K₂PtTe₂ (potassium platinum telluride) (space group Immm) was studied in DFT (r2SCAN), where its B0 equals 26 GPa.

Within DFT (r2SCAN), fcc Cu is found to have a dimensionless electron–phonon coupling λel-ph of 0.126 and an electron mean free path λ (300 K) of 39.63 nm. When it is measured, the electron–phonon coupling constant is 0.08 (femtosecond pump-probe reflectivity).

Within DFT (PBE), anatase TiO2 (space group I41/amd) (+2% biaxial strain in the (001) plane) is found to have an average volume per atom of 12 Å³ per atom. When unstrained TiO2 (I41/amd) is measured, the volume is 11.36 Å³/atom (diffraction).

Within PBEsol+DMFT at 600 K, AlCr₂SeCl₇ (space group Cm) (double counting: following, kelvin: 600) is found to have a DMFT magnetic-ion character of the band-edge states (lesser of the two edge values, 0 if there is no gap or a broad band defines it) of 62 % and a mean persistent Cr moment (DMFT) of 3.1 Bohr magnetons.

Within PET-OMAD-S (machine-learned potential), Ga2AlN3 (space group P3m1) (+2% biaxial strain in the (0001) plane) is found to have a directionally averaged lattice thermal conductivity κL at 300 K of 96.95 W/(m·K), a phonon thermal conductivity κph in the plane normal to c at 300 K of 107.3 W/(m·K), a c-axis phonon thermal conductivity κph at T = 300 K of 76.28 W/(m·K) and a mean phonon thermal conductivity κph at 300 K, excluding phonon-isotope scattering of 105.0 W/(m·K).

LiCuFe2Te2Se2 (space group P2221) was studied in DFT (PBEsol), where its maximum on-site magnetic moment equals 2.88 Bohr magnetons, its magnetisation μ0M equals 0.00 T, its absolute spin polarisation at the Fermi level equals 0.0 % and its min(E_non-FM) − EFM equals -345 meV per magnetic atom.

Within r2SCAN+rVV10, Lu₂PClF (space group P-3m1) is found to have a mass per unit volume of 7.42 g/cm³, a formation energy with respect to competing phases of 84 meV/atom, a cohesive energy of 5.55 eV per atom and a D(EF) of 0.25 per eV per atom.

Within DFT (PBE), L12 LuGa₃ is found to have an enthalpy of formation of -0.5 eV per atom. Measurements on it find a formation enthalpy of -209 kJ/mol (high-temperature direct synthesis calorimetry).

BaGa₂Ge₂O₈ (space group C2/c) was studied in r2SCAN, averaged at 300 K, where its average hole effective mass equals 27.91 m₀.

Within DFT-LDA, MgSiNi₃ (space group Pm-3m) is found to have a lowest optical phonon frequency at Γ (imaginary shown as negative) of -165.4 cm⁻¹.

GdFeCo2B2 (space group Cmmm) was studied in DFT (r2SCAN), where its average volume per atom equals 11 Å³ per atom.

Zn3In2 (space group R-3m) was studied in DFT (PBEsol), where its mass per unit volume equals 7.082 g/cm³, its average nearest-neighbor distance equals 2.674 Å, its lattice parameter a equals 4.185 Å, its unit-cell parameter c equals 19.74 Å and its mean distance between the Zn site and its first-shell neighbors equals 2.905 Å.

Within DFT (PBEsol), K₂PtBr₄ (potassium platinum bromide) (space group P4/mmm) (-2% biaxial strain parallel to (001)) is found to have a lowest optical phonon frequency at Γ (imaginary shown as negative) of 50.03 cm⁻¹.

kotulskite (PdTe) (space group P63/mmc) (+1.5% biaxial strain in the (0001) plane) was studied in DFT (PBEsol), where its density of electronic states g(E) within roughly 0.2 eV on either side of the Fermi level equals 0.521 states/eV per atom, its average electron speed at the Fermi level equals 5.829 10⁵ m/s, its free-carrier plasma energy averaged over all directions equals 6.127 eV, its intraband plasma energy for polarisation parallel to the basal plane equals 5.650 eV, its Drude plasma energy ħω_p along the c axis equals 6.984 eV and its ρ0λ averaged over transport directions equals 9.396 10⁻¹⁶ Ω m².

rock-salt LiH was studied in DFT-LDA, where its vL (polycrystal) equals 10.95 km/s, its shear sound speed (polycrystalline) equals 7.439 km/s and its Debye temperature from elastic wave velocities equals 1235 K. When LiH (Fm-3m) is measured, the longitudinal speed of sound is 10.15 km/s (polycrystal, 298 K, 7Li isotope, Voigt average of single-crystal constants, ultrasound), the transverse speed of sound is 6.7 km/s (polycrystal, 298 K, 7Li isotope, shock waves) and the Debye temperature is 1083 K (300 K, from elastic constants, from ultrasonic elastic constants).

RbHTeO₃ (space group P1) was studied in PBEsol, static, by perturbation theory, where its zero-frequency second-order non-linear optical coefficient d of the powder equals 8.11 pm/V and its maximum static SHG coefficient for parallel polarizations equals 19.02 pm/V.

Ta₂N₃ (tantalum nitride) (space group P-4m2) was studied in DFT (PBEsol), where its net spin moment equals 0.0 μ_B/atom.

ScGaN₂ (scandium gallium nitride) (space group R-3m) (-0.5% biaxial strain parallel to (0001)) was studied in DFT (PBEsol), where its average volume per atom equals 10 Å³ per atom.

Within hybrid DFT (HSE06), Cs₂CuGaCl₆ (cesium copper gallium chloride) (space group Fm-3m) is found to have a calculated bandgap energy of 1.1 eV.

Zr₂SeBr₅ (space group Amm2) was studied in rev-vdW-DF2, where its mass per unit volume equals 4.46 g/cm³, its formation energy with respect to competing phases equals 44 meV/atom and its D(EF) equals 0.15 per eV per atom.

Within DFT (r2SCAN), CrCl₃ (chromium chloride) (space group R-3c) is found to have an average volume per atom of 21 Å³ per atom. Measurements on CrCl3 (P3212) find a volume of 22.60 Å³/atom (diffraction).

KCu₂NbSe₄ (potassium copper niobium selenide) (space group Ama2) was studied in DFT (r2SCAN), where its average volume per atom equals 26 Å³ per atom. Measurements on it find a volume of 25.42 Å³/atom (diffraction).

inverse spinel Mg₂TiO₄ (space group Imma) was studied in r2SCAN+rVV10, where its mass per unit volume equals 3.58 g/cm³, its formation energy with respect to competing phases equals 33 meV/atom and its cohesive energy equals 6.03 eV per atom. In experiments on Mg2TiO4 (Fd-3m), the density is 3.52 g/cm³ (293 K).

Within DFT (PBE), Ta (space group Im-3m) is found to have an elastic modulus C11 of 271.8 GPa, an elastic modulus C12 of 167.9 GPa, an elastic modulus C44 of 79.58 GPa, a Poisson's ratio νH in the Hill approximation of 0.351, a vL (polycrystal) of 4.213 km/s and a shear sound speed (polycrystalline) of 2.019 km/s. Measurements on it find a C11 of 266 GPa (single crystal, 298 K, ultrasonic pulse superposition), a C12 of 157.4 GPa (single crystal, 300 K, adiabatic), a C44 of 82 GPa (single crystal, 300 K), a Poisson's ratio of 0.342 (bcc, 298 K), a longitudinal speed of sound of 4.16 km/s (300 K, Hill average of single-crystal elastic constants) and a transverse speed of sound of 2.07 km/s (ultrasonic).

Within DFT (r2SCAN), a Srᵢ center in Co₃OsSb₁₂ (cobalt osmium antimonide) (space group R-3) is found to have a binding energy Eb of one inserted Sr atom of 2.38 eV, a partial atomic volume of a single added Sr atom of 10.4 Å^3 and a ΔM_tot of the cell on adding one Sr atom of 0.95 Bohr magnetons.

Within DFT (PBE), the Y-Co-Sn compound YCoSn (space group P-62m) is found to have a net spin moment of 0.0 μ_B/atom.

CaAg₂Ge₂ (calcium silver germanide) (space group I4/mmm) was studied in DFT (r2SCAN), where its enthalpy of formation equals -0.3 eV per atom.

LuHfTaO₆ (lutetium hafnium tantalum oxide) (space group C2/c) was studied in DFT (PBE), where its mass per unit volume equals 9.27 g/cm³, its formation energy with respect to competing phases equals 103 meV/atom and its cohesive energy equals 7.36 eV per atom.

Within hybrid DFT (HSE06), HgZn₂F₆ (mercury zinc fluoride) (space group Pmn2₁) is found to have a calculated minimum direct energy gap of 3.44 eV.

Within DFT (PBEsol), B1 LuN is found to have a density of electronic states g(E) within roughly 0.2 eV on either side of the Fermi level of 0.045 states/eV per atom, an arithmetic mean of the Voigt and Reuss shear moduli of 153.0 GPa, an E_Hill of 360.0 GPa, an elastic modulus C11 of 400.6 GPa, an elastic modulus C12 of 77.53 GPa and an elastic modulus C44 of 147.6 GPa.

NiPtCu2 (space group I4/mmm) was studied in DFT (PBEsol), where its lowest optical phonon frequency at Γ (imaginary shown as negative) equals 144.9 cm⁻¹, its phonon-induced electrical resistivity parallel to the basal plane at 300 K equals 6.519 micro-ohm cm, its c-axis resistivity due to electron-phonon scattering at 300 K equals 7.572 micro-ohm cm, its dimensionless electron–phonon coupling λel-ph equals 0.223 and its electron mean free path λ (300 K) equals 12.79 nm.

Within DFT (r2SCAN), NaScW₂O₈ (sodium scandium tungsten oxide) (space group C2/c) is found to have a mass per unit volume of 6.48 g/cm³, a formation energy with respect to competing phases of 26 meV/atom and a cohesive energy of 6.30 eV per atom. Experiment gives NaScW2O8 (P2/c) a density of 6.34 g/cm³ (single crystal).